PET-OMAD-S+D3(BJ) (machine-learned potential) run on AlZn3GaSe6 (R3m) finished: elastic stiffness constant C44 = 19.05 GPa, isotropic Poisson ratio (VRH) = 0.331
r²SCAN+rVV10 run on P63/mmc NbSe2(0001) on I-42d CuBSe2(110) finished: shortest interfacial contact distance = 3.33 angstrom, interface dipole barrier = 0.70 eV
r2SCAN run on Mn4GeS8 (F222, orthorhombic) finished: stiffness coefficient c11 = 83.5 GPa, stiffness coefficient c12 = 35.6 GPa, stiffness coefficient c13 = 13.6 GPa, stiffness coefficient c22 = 90.6 GPa, stiffness coefficient c23 = 12.3 GPa, stiffness coefficient c33 = 16.6 GPa
r2SCAN run on Cs6Au5H (C2/m, monoclinic) finished: hydrogen electric field gradient (Vzz) = 0.00 ×10²¹ V/m²
r²SCAN+rVV10 with HSE06 band edges run on antifluorite Na2Se (Fm-3m), As on Se's site finished: donor level (+/0) above Ev = 0.66 eV, donor level (+/0) below Ec = 2.39 eV, acceptor level (0/−) above Ev = 1.88 eV, acceptor level (0/−) below Ec = 1.17 eV
r2SCAN run on Ba3Zn4Ga2 (C2/m, monoclinic) finished: volume-normalized absorption cross section of a small nanosphere in water (400–700 nm) = 28 μm²/μm³, volume-normalized absorption cross section of a small nanosphere in water (700–1350 nm) = 6.5 μm²/μm³
r²SCAN+rVV10 run on SrPb2GeTe4 (P2/m, monoclinic) finished: conduction-band effective mass at 2° from [101] = 0.12 m_e, effective mass of electrons along the crystallographic b axis = 0.22 m_e, conduction-band effective mass at 2° from [10−1] = 0.25 m_e
r²SCAN+D3(BJ) run on C10H8Cl2F2N2Pt (P-1), at 1.5 GPa finished: a-axis length = 6.456 angstrom, b = 6.900 angstrom, c-axis lattice parameter = 7.304 angstrom, mass per unit volume = 2.893 g cm⁻³, average nearest-neighbor distance = 1.276 angstrom, shortest Pt–neighbor distance in the first coordination shell = 2.003 angstrom [experimental value: C10H8Cl2F2N2Pt (P-1): a = 6.956, b = 7.019, c = 7.63 Å (150 K, diffraction structure determination, on the paper's own axes)]